First-principles data

Compound & Space group & System & Theory & Remark & Result & lab value \\
\hline
monoclinic AuO & C2/c, monoclinic & - & r2SCAN + spin-orbit coupling & The undoped crystal's own electrons and holes change the coefficient by 10 μV/K or more up to 10²⁰ per cm³ at 300 K, up to 10²¹ at 600 K and up to 10²¹ at 900 K, and the second set's often at heavier doping and lower temperature too. Those values, of which some even have their sign reversed, hang on the overlap, and on giving electrons and holes the same relaxation time. r2SCAN can close a real gap. HSE06 gives these bands a gap of 0.08 eV & intrinsic conductivity per unit relaxation time (σ/τ) at T = 300 K 38 ×10¹⁸ per Ω m s; intrinsic conductivity per unit relaxation time (σ/τ) at T = 600 K 46 ×10¹⁸ per Ω m s; intrinsic conductivity per unit relaxation time (σ/τ) at T = 900 K 56 ×10¹⁸ per Ω m s & - \\
cubic FeAl2 & Fd-3m, cubic & - & r2SCAN meta-GGA & - & first-neighbor distance r(Fe–Al) 2.43 angstrom & - \\
trigonal Si5C2N4 & P31m, trigonal & - & HSE06 hybrid DFT & - & computed VBM–CBM gap 5.19 eV & - \\
AlB2-type titanium diboride & - & dilute magnesium replacing titanium & r2SCAN meta-GGA & with a chemical potential of -3.35 eV for the replaced atom & impurity solution energy relative to its pure element -0.17 eV & - \\
TiTa2C2 & C2/c & - & r2SCAN meta-GGA & - & B_0 233 GPa & - \\
tetragonal LaPt2SbAs & P4/nmm, tetragonal & - & r2SCAN meta-GGA & - & product of resistivity and electron mean free path along the least favourable axis 57.7 ×10⁻¹⁶ Ω m² & - \\
hexagonal ZnS (zinc(II) sulfide) & P6_3mc, hexagonal & T = 600 K & r2SCAN meta-GGA & - & frequency at which the normalised accumulated lattice thermal conductivity for 100 nm crystallites reaches 50% 75 cm-1; frequency at which the normalised accumulated lattice thermal conductivity for 100 nm crystallites reaches 90% 137 cm-1 & - \\
rhombohedral In3Al4P7 & R3m, rhombohedral & under uniaxial strain of +3.6% in the [1-100] direction, other dimensions fixed & PBEsol+D3(BJ) & - & computed VBM–CBM gap 1.11 eV & - \\
orthorhombic CaReO4Cl·2H2O & Cmcm, orthorhombic & - & r2SCAN meta-GGA & has imaginary modes & static ε_r 6.2 & - \\
orthorhombic YAuNi & Imma, orthorhombic & - & r2SCAN+rVV10 & - & ΔH_f -0.51 eV/atom & - \\
rhombohedral K2U(BO3)2 & R-3m, rhombohedral & - & r2SCAN+U shifted to the HSE06 gap & - & ordinary-ray index of refraction at a wavelength of 589 nm 1.76; c-axis refractive index at 589 nm 1.68 & - \\
hauerite (manganese disulphide) & - & - & HSE06 hybrid DFT & - & volume 19.0 Å³/atom & volume 18.76 Å³/atom (diffraction) \\
monoclinic SnMo(PO4)2 & C2/m, monoclinic & - & r2SCAN+U & - & maximum local spin magnetic moment μ_spin within a sphere 1.10 μ_B & - \\
orthorhombic SrZnBi2 & Pnma, orthorhombic & - & r2SCAN+rVV10 & - & ε′(633 nm) 9.9; imaginary permittivity ε″ at 633 nm 12 & - \\
Sn2TaSe6 & C2/m & - & r2SCAN+rVV10 & - & elastic tensor component C44 19.4 GPa; elastic tensor component C55 30.6 GPa; elastic tensor component C66 21.7 GPa; elastic tensor component C15 17.9 GPa; elastic tensor component C25 7.0 GPa; elastic tensor component C35 24.3 GPa & - \\
tetragonal ScZrAg2 & P4mm, tetragonal & - & r2SCAN meta-GGA & - & ε′(633 nm) -0.18; imaginary permittivity ε″ at 633 nm 24 & - \\